fcc Al: calculated and measured properties

Volume. Calculations give 16.47 Å³/atom with DFT-PBE, 16.57 Å³/atom with PW91, 15.39 Å³/atom with revPBE+D3, 16.27 Å³/atom with DFT-HSE06, 15.91 Å³/atom with DFT-r2SCAN, 15.93 Å³/atom with PET-MAD-S 1.6 (machine-learned potential), 16.73 Å³/atom with revPBE, 15.61 Å³/atom with r²SCAN+D3, 15.75 Å³/atom with TM, 16.18 Å³/atom with DFT-PBEsol, 16.75 Å³/atom with B3LYP, 16.61 Å³/atom with EAM (force field), 15.8 Å³/atom with DFT (LDA) and 15.81 Å³/atom with PBE+D4. Experiment gives 16.41 Å³/atom (diffraction) and 16.60 Å³/atom (diffraction).

Mean speed of sound. Calculations give 4.39 km/s with DFT-r2SCAN. Measurements give 3.42 km/s (Debye average of CRC Handbook measured speeds).

Entropy at 300 K. Calculations give 26.8 J/(K mol Al) with DFT-PBEsol, 26.87 J/(K mol Al) with DFT (LDA), 27.47 J/(K mol Al) with DFT-PBE and 26.5 J/(K mol Al) with PET-OMAD-S (machine-learned potential). In the lab it is 28.275 J/(mol K) (standard entropy, 298.15 K), 28.3 J/(mol K) (standard entropy, fcc, 298 K), 28.33 J/(mol K) (standard entropy, 298.15 K) and 6.769 cal/(mol K) (standard entropy, 298.1 K, low-temperature calorimetry).

Lattice constant a. Calculations give 4.02 Å with DFT-HSE06, 4.04 Å with DFT-PBE, 4.014 Å with MS2, 3.967 Å with r²SCAN+D3, 4.015 Å with DFT-PBEsol, 3.986 Å with DFT (LDA), 3.988 Å with r²SCAN+rVV10, 4.113 Å with BLYP, 4.029 Å with vdW-DF-cx, 3.949 Å with revPBE+D3, 3.982 Å with LAK, 4.012 Å with PBE0, 3.984 Å with r²SCAN0 and 3.989 Å with DFT-r2SCAN. In the lab it is 4.049 Å (fcc), 4.05 Å, 4.05 Å (99.5% purity) and 4.05 Å (99.971% purity).

Thermal expansion at 300 K. Calculations give 17.54 10⁻⁶/K with PET-OMAD-S (machine-learned potential), 17 10⁻⁶/K with DFT-r2SCAN, 20.6 10⁻⁶/K with PET-OMAD, quasi-harmonic to first order (on a structure that the potential relaxed and DFT didn't), by a learned potential, 17 10⁻⁶/K with r²SCAN, quasi-harmonic to first order, 19.15 10⁻⁶/K with DFT-PBEsol, 20.4 10⁻⁶/K with PBEsol, quasi-harmonic to first order, 20.79 10⁻⁶/K with DFT-PBE, 23.4 10⁻⁶/K with fully quasi-harmonic phonons in HSE06 (with r²SCAN's k-mesh correction), 22.9 10⁻⁶/K with PBEsol, fully quasi-harmonic, 20.73 10⁻⁶/K with first-order quasi-harmonic phonons in HSE06 (with r²SCAN's k-mesh correction) and 19.8 10⁻⁶/K with DFT (LDA). In the lab it is 25 10⁻⁶/K and 23.9 10⁻⁶/K (face-centered cubic).

Density. Calculations give 2.82 g/cm³ with r²SCAN+rVV10, 2.83 g/cm³ with DFT (LDA), 2.82 g/cm³ with DFT-r2SCAN, 2.719 g/cm³ with DFT-PBE and 2.768 g/cm³ with DFT-PBEsol. Experiment gives 2.7 g/cm³ (cubic, 293 K) and 2.71 g/cm³ (fcc).

Resistivity times mean free path. Calculations give 5.311 10⁻¹⁶ Ω m² with r²SCAN+SOC, 5.046 10⁻¹⁶ Ω m² with PW91+SOC, 5.309 10⁻¹⁶ Ω m² with rSCAN, 5.071 10⁻¹⁶ Ω m² with BEEF-vdW, 5.079 10⁻¹⁶ Ω m² with vdW-DF, 5.048 10⁻¹⁶ Ω m² with PBEsol+D3, 5.056 10⁻¹⁶ Ω m² with optB88-vdW, 5.219 10⁻¹⁶ Ω m² with r²SCAN+rVV10, 4.933 10⁻¹⁶ Ω m² with DFT (LDA), 5.358 10⁻¹⁶ Ω m² with DFT-r2SCAN, 5.019 10⁻¹⁶ Ω m² with DFT-PBE, 4.987 10⁻¹⁶ Ω m² with PW91, 5.02 10⁻¹⁶ Ω m² with DFT-PBEsol and 5.129 10⁻¹⁶ Ω m² with TM. Experiment gives 7.6 10⁻¹⁶ Ω m² (single crystal, by Fuchs' model, residual resistivity against thickness).

Young's modulus. Calculations give 91.23 GPa with DFT-PBEsol, 83.45 GPa with DFT-PBE, 91.99 GPa with DFT (LDA), 75.97 GPa with PW91, 69.09 GPa with EAM (force field), 91.7 GPa with TPSS, 101.7 GPa with PBEsol+D3, 89.2 GPa with PBE0, 52.88 GPa with optB88-vdW, 113.9 GPa with DFT-r2SCAN, 93.76 GPa with PBE+D3(BJ), 74.33 GPa with MACE-MPA-0 (machine-learned potential), 78.46 GPa with MEAM (force field) and 84.7 GPa with rVV10. In the lab it is 68.9 GPa (wire) and 72 GPa (fcc, 298 K).